{"compound": "SrBi4S7 (strontium bismuth sulfide)", "space_group": "Cm", "method": "r2SCAN", "remark": "signs depend on the cell's orientation", "NLO coefficient d11 [pm/V]": -44.9, "NLO coefficient d12 [pm/V]": -42.4, "NLO coefficient d13 [pm/V]": -34.1, "NLO coefficient d31 [pm/V]": 20.9, "NLO coefficient d32 [pm/V]": 19.2, "NLO coefficient d33 [pm/V]": 12.5}
{"compound": "G-phase Ni16Mg6Ge7", "method": "r2SCAN", "nickel 3d occupation number per atom": 9.0, "centre of gravity of the occupied Ni 3d states with respect to the Fermi energy [eV]": -1.98, "germanium 4s occupation number per atom": 1.5, "centre of gravity of the occupied Ge 4s states with respect to the Fermi energy [eV]": -9.99, "germanium 4p occupation number per atom": 3.5, "centre of gravity of the occupied Ge 4p states with respect to the Fermi energy [eV]": -4.44}
{"compound": "Mn3ClF5", "space_group": "Cmmm", "method": "r2SCAN+U", "Cl-site Vzz [×10²¹ V/m²]": 8.48, "asymmetry parameter of the electric field gradient at Cl": 0.50, "modulus of the chlorine nuclear quadrupole coupling e²Qq/h [MHz]": 16.8, "maximum chlorine nuclear quadrupole resonance (NQR) frequency [MHz]": 8.73}
{"compound": "Rb(UO2)2(C2O4)2(OH)·2H2O", "space_group": "P21/m", "method": "r2SCAN+U", "n-type DOS effective mass [m₀]": 45, "effective density of states at the conduction band edge at 300 K [per cm³]": 7.6e+21, "energy separation to the next conduction band [eV]": 0.00, "hole effective mass [m₀]": 3.8, "valence-band density-of-states effective mass [m₀]": 8.3, "effective density of states in the valence band at 300 K [per cm³]": 6e+20}
{"compound": "La2RhCuZn4 intermetallic", "space_group": "Amm2", "method": "r2SCAN", "real dielectric function ε1(633 nm)": 0.72, "imaginary part of the dielectric constant at a wavelength of 633 nm": 20}
{"compound": "RbHS", "space_group": "Cmcm", "method": "r2SCAN+D3(BJ)", "cell volume per atom [Å³/atom]": 25}
{"compound": "CdSe", "space_group": "Fm-3m", "system": "-1% biaxial strain in the (001) plane", "method": "HSE12", "lowest optical phonon frequency at Γ (imaginary shown as negative) [cm-1]": 65.96}
{"compound": "Sr0.5Pb0.5ZrO3/PbHfO3, (001) orientation, at the in-plane lattice constant of Sr0.5Pb0.5ZrO3", "method": "a dielectric-dependent hybrid + spin-orbit coupling", "valence-band edge of the first layer above that of the second layer [eV]": 0.042, "calculated bandgap of the first layer [eV]": 4.310, "calculated bandgap of the second layer [eV]": 3.394}
{"compound": "SrCaRu2Si2", "space_group": "P4mm", "method": "r2SCAN", "modulus of the calcium nuclear quadrupole coupling e²Qq/h [MHz]": 0.548, "maximum calcium nuclear quadrupole resonance (NQR) frequency [MHz]": 0.117, "Ru-site Vzz [×10²¹ V/m²]": 9.58, "asymmetry parameter of the electric field gradient at Ru": 0.02, "modulus of the ruthenium nuclear quadrupole coupling e²Qq/h [MHz]": 107, "maximum ruthenium nuclear quadrupole resonance (NQR) frequency [MHz]": 32.0}
{"compound": "ordered GeS0.5Se1.5", "space_group": "Cm", "system": "(001) in-plane biaxial strain of -3.6%, no out-of-plane cell relaxation", "method": "r2SCAN+D3(BJ)", "lowest optical phonon frequency at Γ (imaginary shown as negative) [cm-1]": 63.11}
{"compound": "Sc2CF2", "space_group": "P-3m1", "system": "H at an interstitial site (H_{i}), in the growth regime where the defect forms most readily", "method": "r2SCAN+rVV10 with HSE06 band edges", "remark": "further charges may be stable", "energy of formation for net charge -1 with the electron chemical potential at the VBM [eV]": 3.01}
{"compound": "BaHI", "space_group": "P4/nmm", "method": "r2SCAN+rVV10", "incompressibility [GPa]": 30}
{"compound": "Fe3Ni6Rh intermetallic", "space_group": "P2_1/m", "method": "r2SCAN", "cell volume per atom [Å³/atom]": 11}
{"compound": "Li3Hg intermetallic", "space_group": "Fm-3m", "method": "r2SCAN", "ε2^inter(3 eV)": 2.1, "ε2^inter(5 eV)": 1.4}
{"compound": "TiNi6Al6 intermetallic", "space_group": "Immm", "method": "r2SCAN", "rigidity modulus [GPa]": 92.7, "Young's modulus [GPa]": 234, "Poisson's ratio": 0.26, "theoretical density [g/cm3]": 5.65, "incompressibility K [GPa]": 161, "A^U": 0.35}
{"compound": "CaScZrPt2 intermetallic", "space_group": "I-4m2", "method": "r2SCAN", "N(EF) including spin-orbit coupling [per eV per atom]": 0.75, "atomization energy per atom with SOC [eV atom⁻¹]": 5.39}
{"compound": "OsAl2 intermetallic", "space_group": "I4/mmm", "method": "HSE06", "calculated E_gap [eV]": 1.0}
{"compound": "wurtzite InAs", "space_group": "P6_3mc", "system": "start: HSE06", "method": "GW (G0W0 from HSE06)", "calculated E_gap [eV]": 0.6, "experiment": "InAs (wurtzite, P63mc): band gap 0.44 eV (nanostructure, 300 K, polarized photocurrent spectroscopy)"}
{"compound": "MoP2(010) (Cmc2_1)/NbP(101) (I4_1md)", "method": "r2SCAN+rVV10", "work of separation (WoS) [J/m2]": 1.95, "shortest interfacial contact distance [Å]": 2.09, "work function of the film minus that of the substrate [eV]": 0.51}
{"compound": "Hg4NiF10 (mercury nickel fluoride)", "space_group": "C2/m", "method": "r2SCAN+U shifted to the HSE06 gap", "calculated blueshift of the absorption onset from the bandgap [eV]": 0.97, "photon energy hν at the 10 per micron onset of direct absorption [eV]": 4.52, "α_dir(589 nm) [per μm]": 0.00, "ideal solar cell efficiency for a 0.5 μm thick absorber with direct absorption only [%]": 3.5}
{"compound": "Bi4SSe3Te2", "space_group": "R3m", "method": "r2SCAN0", "calculated minimum direct band gap [eV]": 1.858}
{"compound": "Mn2Pd intermetallic", "space_group": "C2/m", "method": "r2SCAN", "formation energy per atom [eV atom⁻¹]": -0.3}
{"compound": "Sc2ZnSb4 (scandium zinc antimonide)", "space_group": "P-4m2", "method": "WC", "calculated E_gap [eV]": 0.0}
{"compound": "HfN (hafnium nitride)", "space_group": "R-3m", "method": "PBEsol", "theoretical density [g/cm3]": 14.00, "formation energy with respect to competing phases [meV per atom]": 26, "density of states at the Fermi energy [per eV per atom]": 0.31, "experiment": "HfN (cubic, Fm-3m): density 13.8 g/cm³ (298 K)"}